Ni9GaB8 (nickel gallium boride) (space group Cmcm), pH: 7 by a Pourbaix diagram (r2SCAN, with tabulated energies of ions and oxides) => driving force to decompose in water at pH 7 and 1.23 V 4.26 eV per atom, share of its atoms other than O and H that dissolve or leave as gas at pH 7 and 1.23 V 92 %, volume of the solids with oxygen that it turns into at pH 7 and 1.23 V, over its own 0.2